Calculations on RbReO4 (I41/a) with r²SCAN+rVV10 yield a calculated lowest direct bandgap of 4.68 eV. With HSE06, we obtain for Li$_4$AlTcO$_6$ (No. 5) a calculated lowest direct bandgap of 1.34 eV. With HSE06, we obtain for diholmium triselenide (No. 70) (remark: 4f levels left out) a calculated lowest direct bandgap of 2.00 eV. With HSE06, we obtain for Cu$_2$ZnSiTe$_2$Se$_2$ (No. 5) a calculated lowest direct bandgap of 1.39 eV, a calculated E$_g$ (with SOC) of 1.24 eV, a calculated density of 5.46 g/cm3 and an energy relative to the most stable decomposition products of 16 meV/atom. With HSE06, we obtain for SrLaGa$_3$O$_7$ (No. 35) a calculated lowest direct bandgap of 5.04 eV and a calculated E$_g$ (with SOC) of 5.04 eV. Calculations on AgVO2(TeO3) (Pbcm) with r²SCAN+U yield a calculated lowest direct bandgap of 0.75 eV. With HSE06, we obtain for BaCu2S2 (I41/amd) a calculated lowest direct bandgap of 2.71 eV and a calculated E$_g$ (with SOC) of 2.69 eV. In the lab, BaCu2S2 (phase not stated) shows a band gap of 2.3 eV. In the lab, BaCu2S2 (α, Pnma) shows a band gap of 2.3 eV. With HSE06, we obtain for triclinic MnC12N4H8Se2Cl2 (P-1) a calculated lowest direct bandgap of 2.71 eV. With HSE06, we obtain for CaPuGe$_2$O$_7$ (No. 5) a calculated lowest direct bandgap of 3.46 eV. With r²SCAN+U, we obtain for K$_2$CePuO$_4$ (No. 10) a calculated lowest direct bandgap of 1.04 eV and a calculated E$_g$ (with SOC) of 0.98 eV. With HSE06 with spin-orbit coupling, we obtain for lithium zinc nitride (No. 216) (using the r²SCAN-relaxed structure) a calculated lowest direct bandgap of 1.90 eV. Experiment gives it a band gap of 1.98 eV (photoacoustic spectroscopy). Calculations on Sr$_2$MgIrO$_6$ (No. 87) with HSE06 yield a calculated lowest direct bandgap of 1.78 eV. Calculations on K$_3$BiPu$_2$Se$_6$ (No. 12) with HSE06 yield a calculated lowest direct bandgap of 2.68 eV. With GW (G0W0 from r²SCAN), we obtain for HfNF (P21/c) a calculated lowest direct bandgap of 4.49 eV, a quasiparticle weight at the valence band maximum of 0.78, a Z(CBM) of 0.82, a calculated E$_g$ (with SOC) of 4.02 eV and a calculated smallest same-k valence-to-conduction gap with SOC of 4.47 eV. With HSE06, we obtain for Cs2AuCl (Cmcm) a calculated lowest direct bandgap of 0.88 eV, a calculated E$_g$ (with SOC) of 0.89 eV and a calculated smallest same-k valence-to-conduction gap with SOC of 0.89 eV. Calculations on monoclinic C10H11CoNO8 (P2_1) with HSE06 yield a calculated lowest direct bandgap of 3.47 eV. With r²SCAN+rVV10, we obtain for C$_{11}$H$_{16}$N$_2$O$_3$ (No. 2) a calculated lowest direct bandgap of 3.41 eV. With r2SCAN, we obtain for cubic molybdic anhydride a calculated lowest direct bandgap of 1.28 eV. When MoO3 (orthorhombic alpha-MoO3, Pnma) is measured, the smallest direct gap is 3.2 eV (nanostructure, diffuse reflectance spectroscopy). With HSE06, we obtain for Mn$_5$CrO$_8$ (No. 12) a calculated lowest direct bandgap of 2.54 eV. With r²SCAN+rVV10, we obtain for NpI5 (P-1) a calculated lowest direct bandgap of 0.20 eV and a calculated E$_g$ (with SOC) of 0.08 eV. With HSE06, we obtain for Sr$_2$RhO$_3$ (No. 71) a calculated lowest direct bandgap of 1.41 eV. With HSE06, we obtain for K2MnH9 (P-62m) a calculated lowest direct bandgap of 5.45 eV and a calculated E$_g$ (with SOC) of 5.35 eV. Calculations on RbLiBeBr$_4$ (No. 11) with HSE06 yield a calculated lowest direct bandgap of 5.35 eV and a calculated E$_g$ (with SOC) of 5.32 eV. Calculations on Tl$_2$CeDySe$_4$ (No. 10) with HSE06 (remark: 4f levels left out) yield a calculated lowest direct bandgap of 1.99 eV.